Simulation summary

α-lanthanum metaborate, at 300 K | r²SCAN | frequency ω at which the normalized cumulative κ_L reaches 50% 86 cm⁻¹ | frequency ω at which the normalized cumulative κ_L reaches 90% 600 cm⁻¹
β-gallium sesquioxide in C2/m, Be_Ga–In_Ga | PBE0 | charge-state transition level (+1/0) referenced to the VBM 0.94 eV | charge-state transition level (0/-1) referenced to the VBM 1.55 eV
C6H6N10O8 in P-1 | r2SCAN+rVV10 | Bader volume averaged over C sites 7.1 Å³ | Bader volume averaged over H sites 2.9 Å³ | Bader volume averaged over O sites 15.3 Å³ | Bader volume averaged over N sites 10.8 Å³
thortveitite (Sc2Si2O7) in C2/m, +3% biaxial strain in the (100) plane | PBEsol | atomic volume 11.8 Å^3/atom; vs experimental value: unstrained Sc2Si2O7 (C2/m): volume 11.47 Å³/atom (diffraction)
Cd2ZnSe3 in Cmc21, on the lattice of Cd2ZnS3 | HSE06 | theoretical E_g 2.19 eV; vs experimental value: unstrained Cd2ZnSe3 (alloy, P63mc): band gap 1.99 eV (295 K, photoluminescence)
BaSb3 in C2/m | r2SCAN+rVV10 | enthalpy of formation -0.69 eV/atom
NiCu15 in P-6m2 | r²SCAN | interband ε_2 at 3 eV 8.4 | interband ε_2 at 5 eV 6.4
CeAg2Ge2 (001) in I4/mmm, outermost layer a half layer of Ag, subsurface Ge | r²SCAN | Ag surface-atom displacement along the outward normal, referenced to the slab center -0.53 angstrom